Crystal & Symmetry & System & measured & Theory & Remark & Result \\
\hline
C49 titanium disilicide & Cmcm & - & density 3.9 g/cm³ (C49) & LDA & - & ρ 4.24 g/cm^3; decomposition energy ΔE$_d$ (compound minus competing phases) -104 meV atom⁻¹; DOS at the Fermi level 0.25 per eV per atom \\
Cu$_2$BaGe$_2$ & P4/nmm & - & - & r²SCAN & - & Ba 5p PDOS per atom integrated over occupied states 6.0; centroid of the occupied Ba 5p PDOS (E$_F$ = 0) -13.07 eV; Cu 3d PDOS per atom integrated over occupied states 9.7; centroid of the occupied Cu 3d PDOS (E$_F$ = 0) -3.13 eV; Ge 4s PDOS per atom integrated over occupied states 1.7; centroid of the occupied Ge 4s PDOS (E$_F$ = 0) -8.21 eV \\
NiPt & Pmmn & - & Ni0.5Pt0.5 (alloy, Fm-3m): saturation moment per atom 0.22 μB (average moment per atom) & WC & - & net spin moment 0.5 μB/atom \\
BaP$_8$ & P$\bar{1}$ & 600 K & - & r²SCAN & - & lattice contribution to the thermal conductivity 1.7 W m-1 K-1; lattice thermal conductivity κ$_l$ in the absence of isotopic disorder 1.7 W m-1 K-1; lattice contribution to the thermal conductivity with 100 nm grains 1.3 W m-1 K-1; phonon thermal diffusivity 0.98 mm²/s; isochoric volumetric heat capacity 1.76 MJ/(m³ K); heat-capacity-weighted anharmonic linewidth-to-frequency ratio in percent 2.2 \\
Rh$_5$Sc$_2$B$_4$ & Fmmm & - & - & r²SCAN & - & B NQCC (absolute value) 0.910 MHz; highest NQR transition frequency for B 0.511 MHz \\
CaNiIn2 & Cmcm & - & - & r²SCAN & - & % change in a per 1% change in cell volume 0.25; per cent change in b-axis length for a unit-cell volume change of 1 per cent 0.50; relative change in cell parameter c (%) for a relative volume change of 1% 0.26 \\
Sn$_3$TeSe$_6$ & P2$_1$/m & Sn-119 Mossbauer data & - & r2SCAN+rVV10 & - & mean IS (vs. CaSnO$_3$ or SnO$_2$) 2.78 mm/s \\
quadruple perovskite CaCu3Mn4O12 & Im-3 & - & - & r2SCAN+U & - & net spin moment 0.5 μB/atom \\
C$_{20}$H$_{15}$FN$_2$O$_2$ & P$\bar{1}$ & - & - & r2SCAN+rVV10 & - & principal EFG component V$_{zz}$ at the F site 26.9 ×10²¹ V/m²; electric field gradient asymmetry η at the fluorine nucleus 0.17 \\
HfZrO4 & Pc & Mg on Hf's site next to Si on Hf's site, an ordered alloy & - & HSE & - & complex binding energy (energy cost of separating the pair) for Mg$_\text{Hf}$′′ + Si$_\text{Hf}^{×}$ → (Mg$_\text{Hf}$-Si$_\text{Hf}$)′′ 0.62 eV \\
In$_3$AuSr$_3$Ge$_2$ & P$\bar{6}$2m & - & - & r²SCAN & - & In NQCC (absolute value) 134 MHz; highest NQR transition frequency for In 22.4 MHz; principal EFG component V$_{zz}$ at the Ge site -16.6 ×10²¹ V/m²; electric field gradient asymmetry η at the germanium nucleus 0.00; Ge NQCC (absolute value) 78.6 MHz; highest NQR transition frequency for Ge 13.1 MHz \\
TlMo6O17 & P-3m1 & - & - & r²SCAN & - & density of states at the Fermi level with spin-orbit coupling 0.11 per eV per atom \\
orthorhombic copper cadmium germanium sulfide & - & Cr-on-Cu substitution (Cr$_\text{Cu}$) & - & HSE & - & charge-state transition level (+/0) referenced to the VBM 0.85 eV; charge-state transition level (+/0) under the CBM 0.83 eV \\
TlAc(BO3)2 & C2/c & - & - & r²SCAN & - & electron effective mass m$_n$* (density of states) 0.49 m₀; effective density of states for electrons at T = 300 K 8.7e+18 cm^-3; spacing of the two lowest CBs 1.59 eV; hole effective mass 2.9 m₀; m*$_{DOS}$,h 4.9 m₀; hole effective density of states (Nv) at 300 K 2.7e+20 cm^-3 \\
Nb$_3$Ga$_2$/InGaAs$_2$(001) interface & - & - & - & r2SCAN with HSE06 band edges & this method failed its lab check & n-type barrier height 0.05 eV; p-type barrier height 0.47 eV \\
Ga$_5$AuSr$_2$ & Cmcm & - & - & r²SCAN & - & imaginary dielectric function ε$_2$ (interband only) at 0.5 eV 76; imaginary dielectric function ε$_2$ (interband only) at 0.75 eV 62; imaginary dielectric function ε$_2$ (interband only) at 1 eV 37; imaginary dielectric function ε$_2$ (interband only) at 1.25 eV 34; imaginary dielectric function ε$_2$ (interband only) at 1.5 eV 28; imaginary dielectric function ε$_2$ (interband only) at 2 eV 22 \\